Calculated properties

When ordered CdSe0.5S0.5 [P-4m2] is calculated with DFT-PBEsol, the transverse speed of sound in a polycrystal is 1.761 km/s and the elastic Debye temperature is 198.3 K.
When Ga2AlP3 [C222] (biaxial ε_∥ = +3%, (010) plane) is calculated with DFT-PBE (remark: doubtful), the electron effective mass is 0.34 electron masses.
When NaAgSe [F-43m] is calculated with DFT-HSE06, the theoretical least direct gap is 1.07 eV.
We ran DFT-PBEsol on Ti [P6/mmm] (-1.5% biaxial strain in the (0001) plane, other dimensions held) and found that its density of states within about 0.2 eV of the Fermi level is 0.942 states/eV per atom, its mean Fermi velocity is 2.527 10⁵ m/s, its Drude plasma energy (mean over directions) is 3.626 eV, its Drude plasma energy (in the basal plane) is 3.623 eV, its Drude plasma energy (along c) is 3.632 eV and its resistivity times mean free path, ρλ (mean over directions) is 12.23 10⁻¹⁶ Ω m². As measured, unstrained Ti (P63/mmc) has a plasma energy of 2.52 eV (Drude fit by eye to infrared optical constants).
We ran r2SCAN+U on Cs4Rb3Fe2F11 [I4mm] and found that its largest atomic moment is 3.43 μB and its magnetisation is 0.00 T.
When MnCuSb2 [P-3m1] is calculated with DFT-r2SCAN, the formation energy is -0.07 eV per atom.
When PdAuSb2 [P-3m1] is calculated with DFT-r2SCAN, the magnetic moment is 0.00 μB per atom.
When BaAu2Si2 [I4/mmm] is calculated with DFT-PBEsol, the volume is 20.6 Å³ per atom.